Calculated properties

formula & space group & system & theory & remark & result & observed \\
\hline
chalcopyrite MgSnP$_2$ & - & temperature: 900, bands: hse06, carriers: electrons, doping: 19 & AMSET without the carriers' screening of phonons (r2SCAN's bands fitted to HSE06's, with spin-orbit coupling) & - & AMSET-calculated electron mobility μ$_e$ at 900 K 72 cm2/V·s; electron mobility μ$_e$ at 900 K along the second-highest-mobility axis (AMSET) 72 cm2/V·s; fraction of electron scattering due to polar phonons in the pure crystal at 900 K 92 %; polar optical phonon scattering rate of electrons in the pure crystal at 900 K 70.2 per ps; μ$_e$ (n = 10¹⁹ cm⁻³, 900 K, AMSET) 52 cm2/V·s; electron conductivity σ$_n$ at 900 K (10¹⁹ electrons/cm³, AMSET) 84 S/cm & - \\
Ba$_4$AgAu & P4/mmm, tetragonal & - & r2SCAN meta-GGA & - & ρλ figure of merit along the worst transport axis 28.5 ×10⁻¹⁶ Ω m²; current spin polarization -18 % & - \\
CaSe(100)/CuInSe$_2$(110) interface & - & - & r2SCAN+rVV10 & - & separation work 0.34 J/m2; shortest interatomic distance across the interface 2.77 angstrom; interfacial dipole energy -0.89 eV & - \\
IrOF$_2$ & Pca2$_1$, orthorhombic & - & r2SCAN+rVV10 & - & total magnetic moment per atom 0.21 μB/atom & - \\
Ga(NO$_2$)(NO$_3$)$_4$ & C2, monoclinic & - & DD-RSH-CAM with spin-orbit coupling & - & calculated bandgap energy 7.37 eV & - \\
Mg$_2$TiFeRh$_4$ & P4/mmm, tetragonal & - & r2SCAN meta-GGA & - & Drude plasma frequency 3.43 eV; square root of the mean-square Fermi velocity 5.65 ×10⁵ m/s; interconnect figure of merit ρλ 25.0 ×10⁻¹⁶ Ω m²; minimum plasma frequency 3.23 eV; maximum plasma frequency 3.53 eV; product of resistivity and electron mean free path along the most favourable axis 23.4 ×10⁻¹⁶ Ω m² & - \\
wurtzite zinc(II) oxide & - & gold-for-zinc substitution (Au$_{\mathrm{Zn}}$) & HSE06 hybrid DFT & - & E$_{ZPL}$ (hole capture, initial charge -1) 1.55 eV; structural relaxation energy after a defect of charge -1 captures a hole 0.65 eV; mean phonon energy E$_{ph}$ for capture of a hole by the -1 charge state 47 meV; classical activation barrier to radiationless hole capture at a centre of charge -1 0.31 eV; emission maximum assuming radiative hole capture by a center of charge -1 0.90 eV; luminescence band width at 300 K for capture of a hole by the defect with charge -1 0.48 eV & - \\
ZrTiNi2Cu2In2 & P-4m2 & - & DFT (PBEsol) & - & min. optical phonon freq. at Γ (imag. as negative) 45.72 cm⁻¹ & - \\
Cs$_2$PbPdF$_6$ & Fm$\bar{3}$m, cubic & - & r2SCAN shifted to the HSE06 gap & - & direct absorption onset at α = 10 μm⁻¹ 3.45 eV; 589 nm absorption coefficient due to k-conserving transitions 0.00 per μm; η$_{max}$ of an ideal 0.5 μm thick solar cell (direct transitions only) 2.4 % & - \\
Bi$_2$Cr$_5$O$_{18}$ & P1, triclinic & - & r2SCAN+rVV10 & - & calculated density 4.30 g/cm3; energy relative to the most stable decomposition products 51 meV per atom; E$_{coh}$ per atom 4.64 eV per atom & - \\
KPuH$_2$Br$_8$ & P$\bar{1}$, triclinic & - & HSE06 hybrid DFT & - & calculated direct gap E$_g$^dir 1.57 eV & - \\
Ba$_2$FeTeO$_6$ & I4/mmm, tetragonal & - & HSE06 hybrid DFT & - & largest absolute integrated magnetization in any Fe atomic sphere 3.41 μB & - \\
type-I clathrate Si & Pm-3n & - & r2SCAN + SOC & - & SOC-corrected r2SCAN band gap 1.42 eV & Si (phase not stated): band gap = 1.12 eV (298 K, indirect, bulk) \\
ZnSc$_4$N$_2$S & P$\bar{6}$m2, hexagonal & - & r2SCAN meta-GGA & - & ρλ figure of merit along the worst transport axis 53.5 ×10⁻¹⁶ Ω m² & - \\
GeVF4 & Pmn21 & - & r2SCAN+U & - & hull distance 236 meV per atom; calculated density 4.00 g/cm3 & - \\
C$_{14}$H$_{14}$MnN$_2$O$_5$S$_2$ & C2/c, monoclinic & - & r2SCAN+rVV10 & without LO-TO splitting & maximum zone-center phonon frequency (no LO-TO splitting) 3541 cm⁻¹ & - \\
1L-LaOI/1L-GaTe & - & - & r2SCAN+rVV10 with HSE06 band edges & this method failed a lab check: barrier for holes & hole barrier from GaTe into LaOI 1.37 eV & - \\
nickel monoboride & Cmcm, orthorhombic & - & DFT (PBEsol) & - & V/N 7.8 Å^3/atom & volume = 8.02 Å³/atom (diffraction) \\
Ti$_4$GeC$_3$ & P6$_3$/mmc, hexagonal & - & r2SCAN meta-GGA & - & Drude plasma frequency 3.92 eV; square root of the mean-square Fermi velocity 4.64 ×10⁵ m/s; interconnect figure of merit ρλ 16.7 ×10⁻¹⁶ Ω m²; minimum plasma frequency 3.89 eV; maximum plasma frequency 3.93 eV; product of resistivity and electron mean free path along the most favourable axis 16.7 ×10⁻¹⁶ Ω m² & - \\
Rh$_2$CrAl & P4/mmm, tetragonal & - & r2SCAN meta-GGA & - & V/N 13.6 Å^3/atom & - \\
Ag$_2$BeSnS$_4$ & I$\bar{4}$, tetragonal & lithium-for-beryllium substitution (Li$_{\mathrm{Be}}$), growth conditions giving the lowest defect formation energy & r2SCAN with HSE06 band edges & - & formation energy at the VBM for charge state +1 1.04 eV; formation energy at the VBM for charge state 0 1.16 eV; formation energy at the VBM for charge state -1 1.32 eV & - \\
Cs$_3$RbTc$_2$O$_8$ & C2/m, monoclinic & - & r2SCAN meta-GGA & - & average electron effective mass 3.50 m_e & - \\
CaAg(SeO$_4$)$_2$ & C2/m, monoclinic & - & r2SCAN meta-GGA & - & average electron effective mass 22.00 m_e & - \\
CaIn$_2$SnBi$_2$ & Pmc2$_1$, orthorhombic & - & HSE06 hybrid DFT & - & calculated E$_g$ (with SOC) 0.00 eV & - \\